First-principles data

HSE06 gives trigonal TlAgCeCl6 [No. 163] a theoretical band gap of 1.74 eV. TPSS predicts that tetragonal In3Ga2Al2P7 [No. 119] has a theoretical band gap of 1.42 eV. HSE06 predicts that orthorhombic Li3CaP2 [No. 71] has a theoretical band gap of 1.53 eV. r2SCAN gives tetragonal Rh3Sn [No. 139] a theoretical band gap of 0.00 eV. r2SCAN+U gives Zn2Mo3O8 [P63mc] a theoretical band gap of 2.40 eV. In the lab, Zn2Mo3O8 (P63mc) shows a band gap of 1.75 eV (polar hexagonal A2Mo3O8 (kamiokite type), single crystal, optical transmittance). HSE06 gives tetragonal YCuMg30O32 [No. 123] a theoretical band gap of 3.36 eV. LDA predicts that the (110) surface plane of tetragonal TiTaMo2 [No. 99] (11.1 Å slab) has a theoretical band gap of 0.00 eV. CAM-B3LYP predicts that inverse spinel NiFe2O4 [Imma] (on the r2SCAN+U structure) has a theoretical band gap of 5.64 eV. HSE06 gives orthorhombic Ga2GeO4F2 [No. 62] a theoretical band gap of 5.08 eV. HSE06 predicts that Sr2Ti2SbAsOF2 [I4mm] has a theoretical band gap of 0.33 eV. HSE06 predicts that monoclinic SiO2 [No. 4] (4 GPa) has a theoretical band gap of 7.70 eV. As measured, SiO2 (phase not stated) at ambient pressure has a band gap of 9.0 eV (300 K). HSE06 gives triclinic Na2AgCuF8 [No. 2] a theoretical band gap of 3.50 eV. HSE06 predicts that tetragonal AgCu2AsTe4 [No. 121] has a theoretical band gap of 0.06 eV. LAK gives tetragonal La2CrAlO6 [No. 123] (remark: not the ground state) a theoretical band gap of 2.16 eV. HSE06 gives NiPd3Te2 [Ibam] a theoretical band gap of 0.00 eV. r2SCAN gives hexagonal LiSr2AgP2 [No. 187] a theoretical band gap of 0.94 eV.